In the gas phase, boron has a first ionisation energy of 8.30 eV as a free atom.

The first ionisation energy of tantalum is 7.55 eV.